Computed values

At the a learned potential, on a structure that the potential relaxed and DFT didn't level, orthorhombic Cs2 Ge4 K1 Pt1 (space group Pmmn, #59) shows a volume by a learned potential, on a structure that it relaxed and DFT didn't of 32.65 Å³ per atom, a formation energy by a learned potential, on a structure that it relaxed and DFT didn't of -0.235 eV per atom and an energy above rivals by a learned potential, on a structure that it relaxed and DFT didn't of 72 meV per atom.

According to vdW-DF3-opt2, hexagonal Ge3 Pb1 Se4 (space group P-6m2, #187) has a volume of 24.0 Å³ per atom.

At the r²SCAN level, Ruddlesden-Popper Sr2HfO4 shows a density of 6.51 g/cm³, an energy above competing phases of 25 meV/atom and a cohesive energy of 6.48 eV/atom.

At the r²SCAN level, monoclinic potassium hexaiodorhenate(IV) (space group P2_1/c, #14) shows a density of 4.66 g/cm³, an energy above competing phases of -6 meV/atom and a cohesive energy of 2.68 eV/atom.

According to DFT-LDA, AlB2-type scandium diboride (at 15 GPa) has a volume of 9.0 Å³ per atom. Experimentally, ScB2 (P6/mmm) at ambient pressure has a volume of 10.08 Å³/atom (diffraction).

According to r2SCAN+rVV10, tetragonal In2 Sc1 Sn4 Th1 (space group P4/mmm, #123) has a volume of 24.8 Å³ per atom.

According to r²SCAN, monoclinic Cr1 Li2 Mn1 O4 (space group C2/c, #15) has a density of 4.32 g/cm³, an energy above competing phases of 15 meV/atom and a cohesive energy of 4.95 eV/atom.

At the GGA-PBEsol level, cubic C1 Mg1 Ni3 (space group Pm-3m, #221) shows a volume of 10.7 Å³ per atom.